crystal, symmetry, case, functional, remark, result, observed
ordered Sr0.5Ca0.5PdP, Pmm2, -, r²SCAN, -, volume 21.0 Å³ per atom, -
Sm2Zn(SO4)2(TeO3)2, P-1, at 300 K, r²SCAN, -, CV/V 2.10 MJ/(m³ K), -
lithium aluminum amide (LiAl(NH2)4), P2_1/c, "aluminum-site silicon, in equilibrium with the phases into which the crystal would decompose", r2SCAN+rVV10 with HSE06 band edges, further charges may be stable, formation energy with the Fermi level at midgap 0.14 eV, -
PdMnTeO6, P-31c, -, r2SCAN+U, -, total magnetic moment per atom 0.00 Bohr magnetons per atom, -
Bi2NdO4I, P4/mmm, "neodymium-site zirconium, in the growth that favours it most", r2SCAN with HSE06 band edges, further charges may be stable, "defect formation energy ΔHD,q (q = +1, EF = EV) -1.09 eV; defect formation energy ΔHD,q (q = 0, EF = EV) 0.94 eV", -
CaFe2O4-type Rh2NaO4, -, -, r2SCAN+DMFT at 600 K, -, share of the density of states projected onto magnetic ions at the poorer gap edge in dynamical mean-field theory (0 if there is no gap or a wide band sets it) 0.00 %, -
In2Pt3W, P4/mmm, -, AM05, -, E_form -0.27 eV atom⁻¹, -
Ca2Zn4GeSi3, P-4m2, -, r²SCAN, -, occupation n_3d per Zn atom 9.9; centre of gravity of the occupied Zn 3d states with respect to the Fermi energy -8.08 eV; occupation n_4s per Ge atom 1.7; centre of gravity of the occupied Ge 4s states with respect to the Fermi energy -8.73 eV; occupation n_4p per Ge atom 3.4; centre of gravity of the occupied Ge 4p states with respect to the Fermi energy -3.85 eV, -
ZnCu2Br4, I-42m, "(101) surface plane, 14.9 Å film", HSE06, -, surface energy σ 0.08 J m-2, -
CaMg2Pd2Ge2, R-3m, -, r²SCAN, -, volume 19.4 Å³ per atom, -
SrHSCl, P6_3mc, -, DD-r2SCANH, -, calculated Eg 6.94 eV, -
RuIn3, P42/mnm, -, PBEsol, -, elastic stiffness c33 122.6 GPa; elastic stiffness c44 67.37 GPa; Poisson's ratio (Voigt–Reuss–Hill average) 0.265; longitudinal wave velocity of the polycrystalline aggregate 4.479 km/s; aggregate shear-wave velocity VS 2.532 km/s; Debye temperature from elastic constants 299.0 K, "Debye temperature 258 K (single crystal, calorimetric, specific heat)"
CuH4P2O6, P21/c, -, r²SCAN, -, compression modulus 29 GPa, -
VNb4Ta, P4/mmm, -, r²SCAN, -, density of states at the Fermi energy 1.22 per eV per atom, -
Rh3Mg2, C2/m, -, r²SCAN, -, Rh-4d N(EF) per eV per Rh atom 0.68, -
MnW3, Pm-3n, -, r²SCAN, -, W-5d N(EF) per eV per W atom 0.59; Mn-3d N(EF) per eV per Mn atom 0.75, -